Measured properties

formula, source, unit cell volume [Å³]
"Rb2PdBr6 (K2PtCl6 type, Fm-3m, 36 atoms per cell)", experimental, 1080
"Tl2NiF4 (tetragonal, I4/mmm, 14 atoms per cell, X-ray powder diffraction)", experimental, 233
"BiVO4 (I41/amd, Z = 4, 300 K, synchrotron powder XRD)", experimental, 345
"C8H36B6MgO2 (P21212, 106 atoms per cell, 193 K, diffraction)", experimental, 953
"Tb2Al6Si4Au (R-3m, hexagonal axes, Z = 3, 293 K, diffraction)", experimental, 765
"HfTl2Se3 (P21/m, Z = 2, 296 K, diffraction)", experimental, 333
"Ce2In (P63/mmc, Z = 2, powder)", experimental, 185
"UPb3 (Pm-3m, 4 atoms per cell, diffraction)", experimental, 109
"Sc6Ni16Ge7 (Mg6Cu16Si7 type, Fm-3m, Z = 4)", experimental, 1590
"AuTl2 (CuAl2 type (C16), metastable, I4/mcm, Z = 4, splat cooled)", experimental, 277
"AlBeB (MgAgAs type, F-43m, Z = 4)", experimental, 120
"CsIn3 (I-4m2, 24 atoms per cell, diffraction)", experimental, 834
"LaAgSb2 (tetragonal ZrCuSi2-type, P4/nmm, 8 atoms per cell, powder XRD)", experimental, 209
"FeSe (NiAs type, P63/mmc, Z = 2)", experimental, 69
"W6Co7 (D8_5, R-3m, hexagonal axes, Z = 3)", experimental, 497
"KMgF3 (perovskite, Pm-3m, Z = 1)", experimental, 63